Calculated properties

r²SCAN+U ΔSCF, scaled to measurement gives Sr$_{2}$AlO$_{3}$Br in P4/nmm, tetragonal an estimated energy of the first Ce³⁺ 4f–5d absorption band of 3.35 eV. PBEsol ΔSCF, scaled to measurement predicts that Sr$_{2}$CaAlO$_{4}$F in P4/mbm, tetragonal has an estimated energy of the first Ce³⁺ 4f–5d absorption band of 3.15 eV. r²SCAN+U ΔSCF, scaled to measurement gives KLuMgSe$_{3}$ in Cmcm, orthorhombic an estimated energy of the first Ce³⁺ 4f–5d absorption band of 2.66 eV. PBEsol ΔSCF, scaled to measurement predicts that Cs$_{2}$CaAt$_{2}$I$_{2}$ in I4/mmm, tetragonal has an estimated energy of the first Ce³⁺ 4f–5d absorption band of 3.23 eV. r²SCAN+U ΔSCF, scaled to measurement predicts that CaGe(PO$_{4}$)$_{2}$ in C2/c, monoclinic has an estimated energy of the first Ce³⁺ 4f–5d absorption band of 3.98 eV. PBEsol ΔSCF, scaled to measurement gives high-temperature hexagonal BaAl$_{2}$O$_{4}$ (remark: in a strongly distorted host) an estimated energy of the first Ce³⁺ 4f–5d absorption band of 3.99 eV. r²SCAN+U ΔSCF, scaled to measurement predicts that BaSi$_{2}$O$_{2}$N$_{2}$ in Pbcn, orthorhombic has an estimated energy of the first Ce³⁺ 4f–5d absorption band of 3.28 eV.